According to r2SCAN shifted to the HSE06 gap, Ba₂ZnO₃ [#15] has a static refractive index n(0) of 1.92, a high-frequency relative permittivity of 3.70, a refractive index at a wavelength of 589 nm of 1.96, a zero-frequency electronic birefringence Δn(0) of 0.019, a birefringence (λ = 589 nm) of 0.021 and an Abbe number (ν_d) of 32.
According to r2SCAN+rVV10, ScAl₃C₃ (0001) (P6₃/mmc) with a TiO (201̄) (C2/m) overlayer (remark: this method failed a lab check: work of separation) has an ideal work of separation (W_sep) of 1.51 J m⁻².
Experiment gives Ca2GeO4 (Pnma) a volume of 14.46 Å³/atom (295 K, diffraction). At the r²SCAN level, Ca₂GeO₄ [#70] shows a volume of 13.9 Å³ per atom.
According to r²SCAN, V₆ZnGa₂ [#2] has a C24 of 9.8 GPa, a C25 of 19.8 GPa, a C26 of -8.5 GPa, a C34 of -5.1 GPa, a C35 of -20.5 GPa and a C36 of 16.4 GPa.
According to HSE06, Zn2SnGeP4 [I-4] (on the lattice of Cd2SnGeP4) has a theoretical VBM–CBM gap of 1.17 eV.
According to r²SCAN, Ca₃Ag₈Bi [#160] has a lightness (L*) of 83, a CIELAB a* (+ red, − green) of 2, a CIE 1976 b* coordinate of 3 and a C* value in CIELAB color space of 3.
At the r²SCAN level, Ta₂Nb [#164] shows an average Bader charge of Ta of -0.06 e and an average Bader charge of Nb of 0.12 e.
According to r2SCAN+rVV10, OsCl₄ [#65] has a highest lattice vibrational frequency of 387 cm-1, a highest zone-center longitudinal optical phonon frequency of 386 cm-1, a first moment of the normalized phonon density of states of 201 cm-1, a Debye temperature θ_D from the average phonon frequency of 386 K, a maximum phonon gap of 60 cm-1 and a phonon zero-point energy E_ZP of 37.4 meV/atom.